By experiment, one obtains for Tl4SnS3 (P4/ncc, Z = 4, diffraction) a cell volume V of 872.3 Å³.

By experiment, one obtains for MgCO3 (R-3c, hexagonal axes, Z = 6, diffraction) a cell volume V of 278.8 Å³.

By experiment, one obtains for H3C6Br3N2 (Pca21, 56 atoms per cell, 173 K, diffraction) a cell volume V of 867.6 Å³.

Measurements on SnNCa3 (cubic antiperovskite, Pm-3m, Z = 1) yield a cell volume V of 121 Å³.

Measurements on CsCuS4 (P212121, 24 atoms per cell, diffraction) yield a cell volume V of 615 Å³.

By experiment, one obtains for MgB7 (Imma, Z = 8, 293 K, diffraction) a cell volume V of 508.8 Å³.

By experiment, one obtains for Hf2Hg (MoSi2 type, I4/mmm, 6 atoms per cell) a cell volume V of 128.6 Å³.

Measurements on Ca2Nb2O7 (Fd-3m, 88 atoms per cell, diffraction) yield a cell volume V of 1106 Å³.

Measurements on PrGa2 (P6/mmm, 3 atoms per cell, diffraction) yield a cell volume V of 68.49 Å³.

Measurements on GdB4 (tetragonal, P4/mbm, Z = 4) yield a cell volume V of 205.9 Å³.

By experiment, one obtains for Co9S8 (Fm-3m, Z = 4, X-ray powder diffraction) a cell volume V of 979.1 Å³.

Measurements on MnS (NaCl-type, Fm-3m, Z = 4) yield a cell volume V of 142.6 Å³.

Measurements on YbBiAu (F-43m, Z = 4, diffraction) yield a cell volume V of 320.9 Å³.

By experiment, one obtains for Y2Fe17 (Th2Ni17 type, P63/mmc, 38 atoms per cell) a cell volume V of 514.4 Å³.

By experiment, one obtains for FeAl2O4 (Fd-3m, 56 atoms per cell, polycrystal, 295 K, powder XRD) a cell volume V of 537.8 Å³.

Measurements on K2LiH6N3 (P42/m, 48 atoms per cell, diffraction) yield a cell volume V of 552.8 Å³.